Computed values

Al2 Ga3 N6 Sc1 [R3, no. 146] was studied in DFT-LDA, where its computed max. energy gap near EF equals 2.682 eV and its computed energy of the lowest unoccupied state relative to the highest occupied state equals 2.682 eV. P substituting for Se in Zn7S4Se3 [R3] (1 in 6) was studied in HSE06 hybrid DFT, where its computed max. energy gap near EF equals 2.618 eV and its computed energy of the lowest unoccupied state relative to the highest occupied state equals 0.000 eV. A neutral Mn vacancy in HMnNiO3 [Cmc21] (24-atom cell) was studied in HSE06 hybrid DFT, where its computed max. energy gap near EF equals 1.713 eV, its computed energy of the lowest unoccupied state relative to the highest occupied state equals 1.713 eV, its net spin magnetisation per cell equals 3 Bohr magnetons and its maximum site-projected spin moment equals 2.966 Bohr magnetons. Within WC, a substitutional I impurity at the Cl site in Ag1 Br2 Cl1 Cs1 [I4/mmm, no. 139] (1/6 substitution) is found to have a computed max. energy gap near EF of 1.856 eV and a computed energy of the lowest unoccupied state relative to the highest occupied state of 0.000 eV. A neutral S vacancy (site 2 of 8) in Hg1 Mg2 S8 Zn5 [P3m1, no. 156] (64-atom supercell) was studied in DD-RSH-CAM, where its computed max. energy gap near EF equals 2.376 eV and its computed energy of the lowest unoccupied state relative to the highest occupied state equals 2.376 eV. Within HSE12, the neutral Ar interstitial in Ag2 Bi2 Cs3 Rb1 [Pm, no. 6] (32-atom supercell) is found to have a computed max. energy gap near EF of 1.499 eV and a computed energy of the lowest unoccupied state relative to the highest occupied state of 1.499 eV. A neutral B vacancy in B2 F8 Mg1 [C2/m, no. 12] (33-atom supercell) was studied in HSE06+D3(BJ), where its computed max. energy gap near EF equals 4.692 eV, its computed energy of the lowest unoccupied state relative to the highest occupied state equals 3.941 eV, its net spin magnetisation per cell equals 1 Bohr magnetons and its maximum site-projected spin moment equals 0.507 Bohr magnetons. Within HSE06 hybrid DFT, a substitutional W impurity at the vanadium site in Mg1 O3 V1 [Cmcm, no. 63] (1/8 substitution) is found to have a computed max. energy gap near EF of 2.300 eV, a computed energy of the lowest unoccupied state relative to the highest occupied state of 1.509 eV, a net spin magnetisation per cell of 7 Bohr magnetons and a maximum site-projected spin moment of 0.792 Bohr magnetons. Within SCAN+rVV10, a neutral Li vacancy in As2 Ba1 Li2 [I4/mmm, no. 139] (45-atom supercell) is found to have a computed max. energy gap near EF of 0.385 eV and a computed energy of the lowest unoccupied state relative to the highest occupied state of 0.000 eV. A neutral O vacancy (site 3 of 5) in Ca2 Mn1 O7 V1 [Cm, no. 8] (33-atom supercell) was studied in DSH, where its computed max. energy gap near EF equals 4.671 eV, its computed energy of the lowest unoccupied state relative to the highest occupied state equals 4.671 eV, its net spin magnetisation per cell equals 8 Bohr magnetons and its maximum site-projected spin moment equals 2.823 Bohr magnetons. A neutral O vacancy in O1 Si1 Y1 [R-3m, no. 166] (24-atom supercell) was studied in DD-RSH-CAM (remark: doubtful), where its computed max. energy gap near EF equals 0.712 eV. Within HSE12, a two-dimensional crystal of Hf2 S4 Se2 Zr1 is found to have a computed max. energy gap near EF of 2.009 eV and a computed energy of the lowest unoccupied state relative to the highest occupied state of 2.009 eV. Within DFT-LDA, a substitutional Bi impurity at the Se site (site 5 of 8) in Al1 Ga3 Se4 [P3m1, no. 156] (1/24 substitution) (remark: doubtful) is found to have a computed max. energy gap near EF of 0.364 eV. A substitutional Si impurity at the In site (site 1 of 3) in In1 N2 Sc1 [Pm, no. 6] (1/6 substitution) was studied in HSE06 hybrid DFT, where its computed max. energy gap near EF equals 2.259 eV and its computed energy of the lowest unoccupied state relative to the highest occupied state equals 0.000 eV. Cd1 Hg3 S6 Zn2 [P3m1, no. 156] was studied in r2SCAN meta-GGA, where its computed max. energy gap near EF equals 0.605 eV and its computed energy of the lowest unoccupied state relative to the highest occupied state equals 0.605 eV. Within DFT (PBEsol), a neutral Sr vacancy in Sr2HFCl2 [P-4m2] (24-atom cell) (remark: doubtful) is found to have a computed max. energy gap near EF of 2.351 eV. Within DD-RSH-CAM, At1 H4 N1 [P-43m, no. 215] is found to have a computed max. energy gap near EF of 4.351 eV and a computed energy of the lowest unoccupied state relative to the highest occupied state of 4.351 eV. Within DSH, a neutral O vacancy (site 2 of 4) in Ge2 O7 Sc1 Y1 [C2, no. 5] (33-atom supercell) is found to have a computed max. energy gap near EF of 5.828 eV and a computed energy of the lowest unoccupied state relative to the highest occupied state of 5.828 eV. Within HSE06 hybrid DFT, cesium octahydrotriborate [Cmcm, no. 63] is found to have a computed max. energy gap near EF of 7.054 eV and a computed energy of the lowest unoccupied state relative to the highest occupied state of 7.054 eV. Ge2 N2 O1 [Cm, no. 8] was studied in HSE06 hybrid DFT, where its computed max. energy gap near EF equals 4.450 eV and its computed energy of the lowest unoccupied state relative to the highest occupied state equals 4.450 eV. Within PBEsol+D3, Mg3 Se7 Zn4 [R3m, no. 160] is found to have a computed max. energy gap near EF of 1.625 eV and a computed energy of the lowest unoccupied state relative to the highest occupied state of 1.625 eV. Bi substituting for Pb (site 1 of 6) in Pb6SSe3Te2 [Pmm2] (1 in 24) was studied in AM05, where its computed max. energy gap near EF equals 0.298 eV and its computed energy of the lowest unoccupied state relative to the highest occupied state equals 0.000 eV. A substitutional Pb impurity at the Sn site in Ba2 O6 Sn1 Zr1 [Fm-3m, no. 225] (1/4 substitution) was studied in r2SCAN0, where its computed max. energy gap near EF equals 5.512 eV and its computed energy of the lowest unoccupied state relative to the highest occupied state equals 5.512 eV. Measurements on undoped BaZr0.5Sn0.5O3 (alloy, Pm-3m) find a band gap of 4.2 eV (UV-vis diffuse reflectance at room temperature). Within HSE06 hybrid DFT, a substitutional P impurity at the S site (next to 3 Cr and 1 In) in breathing pyrochlore CuInCr4S8 (1/16 substitution) is found to have a computed max. energy gap near EF of 0.636 eV, a computed energy of the lowest unoccupied state relative to the highest occupied state of 0.000 eV, a net spin magnetisation per cell of 23 Bohr magnetons and a maximum site-projected spin moment of 3.083 Bohr magnetons. The neutral He interstitial in Ge6 Se5 Te1 [Cm, no. 8] (36-atom supercell) was studied in r2SCAN meta-GGA, where its computed max. energy gap near EF equals 0.561 eV and its computed energy of the lowest unoccupied state relative to the highest occupied state equals 0.561 eV. Ag substituting for Cd in chalcopyrite CdSnP2 [I-42d] (1 in 8) was studied in HSE06 hybrid DFT, where its computed max. energy gap near EF equals 1.075 eV and its computed energy of the lowest unoccupied state relative to the highest occupied state equals 0.000 eV. Experimentally, undoped CdSnP2 (I-42d) has a band gap of 1.17 eV. A substitutional Lu impurity at the In site in indium niobate [C2/m, no. 12] (1/6 substitution) was studied in HSE06 hybrid DFT, where its computed max. energy gap near EF equals 5.045 eV and its computed energy of the lowest unoccupied state relative to the highest occupied state equals 5.045 eV. Within DFT (PBEsol), a neutral Sn antisite on the S site (4-fold site) in Ca1 S4 Sn2 [Ama2, no. 40] (28-atom supercell) is found to have a computed max. energy gap near EF of 0.660 eV and a computed energy of the lowest unoccupied state relative to the highest occupied state of 0.660 eV. A neutral Al vacancy (site 4 of 4) in Al2 As3 In1 [P3m1, no. 156] (36-atom supercell) was studied in RS-DDH (remark: doubtful: the moment doesn't fit the electron count, so bands are partly filled on this k-mesh), where its computed max. energy gap near EF equals 0.283 eV, its computed energy of the lowest unoccupied state relative to the highest occupied state equals 0.000 eV, its net spin magnetisation per cell equals 0.500 Bohr magnetons and its maximum site-projected spin moment equals 0.056 Bohr magnetons. Mg3 Pb12 S11 Se3 Te1 [Cm, no. 8] was studied in r2SCAN meta-GGA, where its computed max. energy gap near EF equals 0.787 eV and its computed energy of the lowest unoccupied state relative to the highest occupied state equals 0.787 eV. Within DFT-LDA, YSc4CuS8 [R3m] is found to have a computed max. energy gap near EF of 0.980 eV and a computed energy of the lowest unoccupied state relative to the highest occupied state of 0.980 eV. Within HSE06 hybrid DFT, a substitutional Ti impurity at the Zr site in Ag2 Rb2 S2 Se2 Zr1 [C2, no. 5] (1/4 substitution) is found to have a computed max. energy gap near EF of 2.698 eV and a computed energy of the lowest unoccupied state relative to the highest occupied state of 2.698 eV.